Formula & Space group & System & lab value & Functional & Result \\
\hline
orthorhombic ZnSiN2 & Pna21 & Zn on Si's site & - & HSE06 & transition level above valence band (0/-1) 0.97 eV; transition level below conduction band (0/-1) 3.86 eV; transition level above valence band (-1/-2) 1.69 eV; transition level below conduction band (-1/-2) 3.14 eV \\
glassy Ge17Sb20Te54.8S8.2 (at.%) & - & - & - & a learned potential & density 5.454 g/cm³; number density 30.061 atoms/nm³; mean coordination 2.872 \\
trigonal ZnS2O6F2 & P-3 & - & - & GW (G0W0@r²SCAN) & calculated least direct gap 10.14 eV; quasiparticle weight at valence top 0.82; quasiparticle weight at conduction bottom 0.87; calculated band gap with spin-orbit coupling 9.32 eV; calculated least direct gap with spin-orbit coupling 10.13 eV \\
InSbSe4 & P2/m & - & - & HSE06 + SOC & undoped Seebeck coefficient (300 K) -43 μV/K; undoped Seebeck coefficient (600 K) -26 μV/K; undoped Seebeck coefficient (900 K) -35 μV/K \\
trigonal Al3B5N5Sb3 & P3m1 & - & - & r²SCAN+rVV10 & volume 12.1 Å³ per atom \\
tetragonal Hf2AlGe4 & P-4m2 & - & - & r2SCAN & quadrupole coupling size (Al) 0.500 MHz; highest NQR line (Al) 0.150 MHz \\
cubic PtSb2 & Fm-3m & - & PtSb2 (Pa-3): volume = 22.28 Å³/atom (diffraction) & WC & volume 23.6 Å³ per atom \\
monoclinic Y2Sc2Zr2BeB11 & Pm & spin-paired calculation & - & r2SCAN & calculated band gap 0.00 eV \\
monoclinic Lu2C2N4O & C2/c & (001) biaxial strain, ε_∥ = -1.5%, ε_⊥ = 0 & - & HSE12 & calculated smallest direct gap 5.536 eV \\
orthorhombic CoPTe & Pmn21 & - & - & r2SCAN & states at Fermi level with spin-orbit coupling 0.10 per eV per atom \\
trigonal SrNbVO6 & P3 & - & - & r2SCAN & mean Bader basin volume (Sr) 17.5 Å³; mean Bader basin volume (Nb) 9.3 Å³; mean Bader basin volume (V) 6.4 Å³; mean Bader basin volume (O) 15.0 Å³ \\
hexagonal CaPo & P63/mmc & - & - & r2SCAN & shear modulus 22 GPa; Young's modulus 55 GPa \\
RaI4 & P-1 & - & - & OFR2 & hole mass (harmonic mean over directions) 1.077 m_e \\
rhombohedral ordered Sn0.2Ge0.8 & R3m & at p = 3 GPa & - & r2SCAN & lowest optical phonon at the zone centre (negative if imaginary) 37.89 cm⁻¹ \\
orthorhombic SrHfO3 (010)/tetragonal Pb2ZrTiO6 (110) [perovskite (100)] interface & - & - & - & r²SCAN+rVV10 & work of separation 2.94 J/m²; shortest distance across 1.93 Å; interface dipole -1.55 eV \\
HfPd5Zn4 & P4/mmm & - & - & r2SCAN & absorption of a small sphere in water (400 to 700 nm) 27 μm²/μm³; absorption of a small sphere in water (700 to 1350 nm) 4.1 μm²/μm³ \\
tetragonal Sc5Mg2Hf & I4/mmm & - & - & r2SCAN & states at Fermi level with spin-orbit coupling 0.84 per eV per atom; cohesive energy with spin-orbit coupling 3.69 eV/atom \\
orthorhombic YRuGa2 & Pnma & - & - & r2SCAN & states at the Fermi level 0.34 per eV per atom \\
tetragonal Sc2TiRh5B2 (311) & P4/mbm & outermost layer a half layer of Rh, subsurface ScRhB & - & r2SCAN & surface energy 2.21 J/m² \\
Sr2MnHfO6 & C2/m & - & - & r²SCAN+U & mean phonon frequency (Sr) 130 cm-1; mean phonon frequency (Mn) 351 cm-1; mean phonon frequency (Hf) 172 cm-1; mean phonon frequency (O) 412 cm-1 \\
orthorhombic BaTeO4 & Pbcn & - & - & r2SCAN & electrons per atom (filled shells, Ba 5p) 5.9; band centre from the valence band top (filled shells, Ba 5p) -10.12 eV; electrons per atom (filled shells, Te 5s) 0.7; band centre from the valence band top (filled shells, Te 5s) -9.36 eV; electrons per atom (filled shells, Te 5p) 1.3; band centre from the valence band top (filled shells, Te 5p) -5.11 eV \\
LiMgLaPd2 & I-4m2 & +1.6% uniaxial strain along [100] & - & r2SCAN & lowest optical phonon at the zone centre (negative if imaginary) 78.97 cm⁻¹ \\
monoclinic LaCoF5 & C2/c & - & - & r²SCAN+U shifted to the HSE06 gap & onset of direct absorption at 1 per μm 6.23 eV; calculated onset above band gap 1.09 eV; onset of direct absorption at 10 per μm 7.48 eV; direct absorption at 589 nm 0.00 per μm; efficiency of an ideal solar cell 0.5 μm thick by direct absorption 0.0 % \\
monoclinic SrSn3Se4 & Pm & - & - & HSE06 + SOC & undoped conductivity over relaxation time (600 K) 0.0013 ×10¹⁸ per Ω m s; undoped conductivity over relaxation time (900 K) 0.037 ×10¹⁸ per Ω m s \\